Calculated properties

| Crystal | Symmetry | System | experiment | Theory | Remark | Result |
|---|---|---|---|---|---|---|
| SrAu$_2$In$_2$ | I4/mmm, No. 139 | - | - | DFT (r2SCAN) | - | compression modulus 68 GPa |
| L21 Ru$_2$VSi | - | - | - | DFT-PBE | - | site-resolved spin magnetic moment of V 0.81 Bohr magnetons |
| V$_2$O$_5$ | Pnma, No. 62 | - | V2O5 (Pmmn): volume = 12.80 Å³/atom (292 K, diffraction) | r²SCAN+rVV10 | - | mean atomic volume 14.4 Å³ per atom |
| Zr$_4$AgZn$_3$ | P4/mmm, No. 123 | - | - | DFT (r2SCAN) | - | real part of the dielectric function at 633 nm 1.6; imaginary part of the dielectric function at 633 nm 23 |
| La$_2$Ag$_5$Al$_5$ | Pmmm, No. 47 | - | - | DFT (r2SCAN) | - | R(450 nm) 57 %; R(550 nm) 57 %; R(633 nm) 58 %; R(650 nm) 58 % |
| Ca2IrPd3Si4 | P-4m2 | - | - | DFT (r2SCAN) | - | average Bader volume of Ca 12.9 Å3; average Bader volume of Ir 23.7 Å3; average Bader volume of Pd 20.9 Å3; average Bader volume of Si 14.7 Å3 |
| La$_8$PdIn$_2$ | Immm, No. 71 | - | - | DFT (r2SCAN) | - | R(450 nm) 60 %; R(550 nm) 61 %; R(633 nm) 62 %; R(650 nm) 63 % |
| FeO(OH)·H$_2$O | Cmc2$_1$, No. 36 | - | - | r²SCAN+U+rVV10 | - | net spin moment 0.00 Bohr magnetons per atom |
| Cs$_2$YHg$_3$F$_{12}$ | R-3m, No. 166 | - | - | DFT (r2SCAN) | - | R(450 nm) 4 %; R(550 nm) 5 %; R(633 nm) 3 %; R(650 nm) 3 % |
| Ca2FeTaO6 | P21/c | at 300 K | - | r²SCAN+U | - | phonon thermal conductivity (κ$_{ph}$) 5.1 W/mK; κ$_L$ (isotopically pure) 5.1 W/mK; lattice contribution to the thermal conductivity with 100 nm grains 3.8 W/mK; lattice thermal diffusivity 1.8 mm²/s; volumetric heat capacity at constant volume 2.80 MJ/(m³ K); C$_v$-weighted anharmonic phonon linewidth as % of frequency 2.2 |
| Sr5Al2Sn7 | C2/m | - | - | DFT (r2SCAN) | - | ρλ figure of merit along the worst transport axis 86.4 ×10⁻¹⁶ Ω m² |
| Ag$_3$(CO$_3$)$_2$ | P-1, No. 2 | - | - | r²SCAN+rVV10 | - | ⟨ω$_{ph}$⟩ 474 cm⁻¹; Debye temp. (from avg. phonon frequency) 909 K; largest gap in the vibrational density of states (VDOS) 310 cm⁻¹; ZPE 88.2 meV/atom; specific isochoric heat capacity c$_v$ at T = 298 K 0.422 J g⁻¹ K⁻¹ |
| rocksalt HfC | Fm-3m, No. 225 | Ag$_{Hf}$ defect, sublattice concentration 1/16 | - | TM | - | density of states N(E) averaged over approximately E$_F$ ± 0.4 eV 0.204 states/eV per atom |
| Si0.59375Ge0.40625/Si on Si(110) | - | - | - | HSE06 with spin–orbit coupling | - | band offset CBM(Si) − CBM(Si$_{0.59375}$Ge$_{0.40625}$) -0.0952 eV; band offset VBM(Si$_{0.59375}$Ge$_{0.40625}$) − VBM(Si) 0.445 eV; calculated band gap of Si$_{0.59375}$Ge$_{0.40625}$ 0.772 eV; calculated band gap of Si 1.12 eV |
| Y$_5$ZnS$_4$ | I4/m, No. 87 | - | - | DFT (r2SCAN) | - | magnitude of C$_Q$(S) 1.60 MHz; highest nuclear quadrupole resonance frequency of sulfur 0.875 MHz |
| CaPdF$_4$ | I4/mcm, No. 140 | p-type carriers | - | r²SCAN with spin–orbit coupling | The undoped crystal's own electrons and holes change the coefficient by 10 μV/K or more up to 10¹⁹ per cm³ at 900 K, and the second set's often at heavier doping and lower temperature too. Those values, of which some even have their sign reversed, hang on the gap, and on giving electrons and holes the same relaxation time. r2SCAN usually makes a gap too narrow. HSE06 gives these bands a gap of 3.42 eV; The holes are so heavy that they may hop rather than move in bands, which the calculation assumes | thermopower S with 1e+18 carriers/cm³ at 900 K -178 uV/K; thermopower S with 1e+19 carriers/cm³ at 900 K 636 uV/K; thermopower S with 1e+20 carriers/cm³ at 900 K 464 uV/K; thermopower S with 1e+21 carriers/cm³ at 900 K 263 uV/K |